DFT results

AsKLi2 [Pmmn, No. 59]; HSE06; calculated least direct gap: 1.38 eV
WMoS4 [P-6m2]; HSE06+D3; calculated least direct gap: 2.08 eV; calculated band gap with spin-orbit coupling: 1.19 eV; density: 6.76 g/cm³; energy above competing phases: 0 meV/atom [measured: Mo0.5W0.5S2 (alloy, P63/mmc): smallest direct gap = 1.86 eV (300 K, A exciton transition energy, exciton binding not added); WMoS4 (alloy, P63/mmc): band gap = 1.4 eV (photoluminescence at ambient conditions)]
AgBi3Cl2O4 [Amm2, No. 38]; HSE06; calculated least direct gap: 3.11 eV; calculated band gap with spin-orbit coupling: 2.89 eV
anti-La2O3-type Mg3Sb2; HSE06; calculated least direct gap: 1.77 eV
Rb2SiF6 [P-3m1]; HSE06; calculated least direct gap: 9.69 eV
FMnO3Ta [Cc, No. 9]; HSE06; calculated least direct gap: 3.85 eV; density: 6.86 g/cm³
N3PSr2 [Cm, No. 8]; HSE06; calculated least direct gap: 3.46 eV; density: 4.70 g/cm³; energy above competing phases: 37 meV/atom
AlIO [Pmmn, No. 59]; HSE06; calculated least direct gap: 3.11 eV
AsIrSe [P213, No. 198]; HSE06; calculated least direct gap: 2.55 eV; calculated band gap with spin-orbit coupling: 2.05 eV
BLiN2Zn [I-4m2, No. 119]; r²SCAN; calculated least direct gap: 3.35 eV
Be4WO7 [F-43m]; HSE06; calculated least direct gap: 4.15 eV
AuCuLa2Se4 [P21212, No. 18]; HSE06; calculated least direct gap: 1.75 eV
defect chalcopyrite Ga2S4Zn [I-4, No. 82]; HSE06; calculated least direct gap: 3.60 eV
CaZn2P2 [P-3m1]; HSE06+D3; calculated least direct gap: 2.00 eV; density: 4.23 g/cm³; energy above competing phases: -111 meV/atom
ReO3-type O3U; HSE06; calculated least direct gap: 3.65 eV; density: 6.85 g/cm³ [measured: density = 6.7 g/cm³ (δ, cubic); O3U (P21): band gap = 2.17 eV (experimental value quoted from Idriss)]
CsGaTe2 [C2/c]; HSE06; calculated least direct gap: 2.29 eV; calculated band gap with spin-orbit coupling: 2.09 eV
Li2AlCl5 [P21]; r2SCAN+rVV10; calculated least direct gap: 5.80 eV
Tl4TeO5 [P1]; HSE06; calculated least direct gap: 1.97 eV
(C2N4Cl2)(Cl2) [P-1]; HSE06; calculated least direct gap: 2.92 eV
Sr3IrI3 [I4132]; HSE06; calculated least direct gap: 2.08 eV
GeOsS [Pmn21, No. 31]; HSE06; calculated least direct gap: 1.75 eV
BrF3Sn2 [P213, No. 198]; HSE06; calculated least direct gap: 4.10 eV
PbSeO3 [P21/m]; HSE06; calculated least direct gap: 4.01 eV [measured: band gap = 3.17 eV]
Cs3F7Pb2 [Cmc21, No. 36]; HSE06; calculated least direct gap: 5.06 eV; calculated band gap with spin-orbit coupling: 4.19 eV